DFT results

YInBr4 (C2/m)
functional: r²SCAN+rVV10
energy above hull: 53 meV/atom
cohesive energy: 3.78 eV/atom
density: 4.19 g/cm³

CdSnP2(110) (I-42d) deposited on AgInS2(110) (I-42d)
functional: r²SCAN+rVV10 with HSE06 band edges
remark: not checked against measurements
valence offset (film less substrate): 0.52 eV
conduction offset (film less substrate): 0.26 eV

ZnO
functional: RPBE
bulk modulus: 116 GPa
observed: bulk modulus = 142.6 GPa (wurtzite, x-ray diffraction under pressure)

ZnGa2Se3S (P1), evaluated at temperature T = 600 K
functional: DFT (r2SCAN)
cubic forces at classical thermal displacements percent of harmonic: 26
four phonon percent of heat carrying phonons scattering: 13
tunnelling percent of conductivity: 2

La3Mg2Pt3 (P63/mcm)
functional: DFT (r2SCAN)
field gradient Vzz (La): 8.14 ×10²¹ V/m²
field gradient's asymmetry (La): 0.67
quadrupole coupling size (La): 40.5 MHz
highest NQR line (La): 8.27 MHz
field gradient Vzz (Mg): -0.14 ×10²¹ V/m²
field gradient's asymmetry (Mg): 0.00

Zr3TiNb3N8 (R-3m)
functional: DFT (r2SCAN)
quadrupole coupling size (Ti): 3.99 MHz
highest NQR line (Ti): 0.855 MHz
field gradient Vzz (Nb): -1.07 ×10²¹ V/m²
field gradient's asymmetry (Nb): 0.91
quadrupole coupling size (Nb): 8.30 MHz
highest NQR line (Nb): 1.29 MHz

Rb2PdAuO4 (Amm2)
functional: DFT (r2SCAN)
net moment: 0.12 μB/atom

PtSe (P42/mmc), p-type transport
functional: r²SCAN + SOC
remark: The undoped crystal's own electrons and holes change the coefficient by 10 μV/K or more up to 10¹⁸ per cm³ at 300 K, up to 10¹⁹ at 600 K and up to 10²⁰ at 900 K, and the second set's often at heavier doping and lower temperature too. Those values hang on the gap, and on giving electrons and holes the same relaxation time. r2SCAN usually makes a gap too narrow. HSE06 gives these bands a gap of 1.07 eV
Seebeck coefficient at 900 K (doping 1e+18 per cm³): 31 μV/K
Seebeck coefficient at 900 K (doping 1e+19 per cm³): 63 μV/K
Seebeck coefficient at 900 K (doping 1e+20 per cm³): 264 μV/K
Seebeck coefficient at 900 K (doping 1e+21 per cm³): 204 μV/K